DFT results

* Co2Ni6Cu3 (space group #166): r2SCAN+SOC μ₀M_spin 0.71 T
* CoAs2O4 (space group #84): r2SCAN+U upper limit of the phonon spectrum 816 1/cm, DOS-weighted average phonon frequency ωav 340 1/cm, first-moment Debye temperature 652 K, largest gap in the phonon spectrum 66 1/cm, zero-point energy 63.2 meV/atom, cv at 298 K 0.498 J/(g K)
* NiIrCu2 (space group #12): DFT-r2SCAN DOS at EF with SOC 0.74 per eV per atom, cohesion energy calculated with SO coupling 4.64 eV/atom
* spinel Y2MgSe4, Li_Mg defect: r2SCAN+rVV10 with HSE06 band edges (remark: further charges may be stable) (0/-) acceptor level above the valence band 0.24 eV, (0/-) acceptor level below the conduction band 1.92 eV
* Ca2CrN3 (space group P-1): DFT-r2SCAN unit cell dimension a 5.528 Å, b-axis length 5.698 Å, length of lattice vector c 6.299 Å [observed: a = 5.556, b = 5.72, c = 6.328 Å (single crystal, 173 K, single-crystal X-ray diffraction, on the paper's own axes)]
* Nb4Pd5 (space group #139): DFT-r2SCAN density 10.35 g/cm³, energy above the lowest-energy combination of other phases 96 meV/atom, cohesive energy 5.41 eV/atom, DOS(EF) 0.70 per eV per atom
* MnNb(PO4)2 (space group #11): r2SCAN+U Weiss constant θ -19 K
* Ca7B2 (space group #123): DFT-r2SCAN net magnetization 0.0 μB/atom
* YbGa2Al2 (space group #139), (001) surface, top layer a half layer of Yb, then Ga: DFT-r2SCAN outward relaxation of surface Yb atoms relative to the slab center -0.24 Å
* HfCo2Si2 (space group #139): DFT-r2SCAN (remark: without LO-TO splitting) top zone-centre optical mode 534 1/cm
* V5MoRh2 (space group #38): DFT-r2SCAN elastic tensor component C11 322 GPa, elastic tensor component C12 130 GPa, elastic tensor component C13 172 GPa, elastic tensor component C22 358 GPa, elastic tensor component C23 122 GPa, elastic tensor component C33 340 GPa
* moissanite-6H (silicon carbide): a calculation of effective masses (r2SCAN on HSE06's structure, without spin-orbit coupling) electron DOS mass 1.87 m0, hole DOS mass 2.40 m0, direction-averaged hole mass 1.20 m0, minimum energy separation to the next conduction band for states near the CBM 0.00 eV, minimum directional electron effective mass 0.36 m0, largest principal value of the conduction-band effective mass tensor 2.03 m0 [observed: hole mass 1 m_e (6H, p-type, Hall measurements), electron mass 0.61 m_e (6H)]
* Janus SnSeS: r2SCAN and r2SCAN+rVV10 (remark: signs depend on the cell's orientation) ionic contribution to the Pockels coefficient r22 0.51 pm/V, ionic contribution to the Pockels coefficient r33 -0.39 pm/V, ionic contribution to the Pockels coefficient r51 0.26 pm/V, ionic contribution to the Pockels coefficient r13 0.12 pm/V
* W2CrFe3 (space group #166): DFT-r2SCAN average Bader charge of W 0.19 e, average Bader charge of Cr 0.31 e, average Bader charge of Fe -0.23 e
* Hf2Nb2Mn6GaAl (space group R3m), (11-26) surface: DFT-r2SCAN surface energy per unit area 2.2 J/m2
* C19H31ClN2O (space group P1): DFT-HSE06 calculated Eg (direct) 5.75 eV, calculated Eg (with SOC) 5.70 eV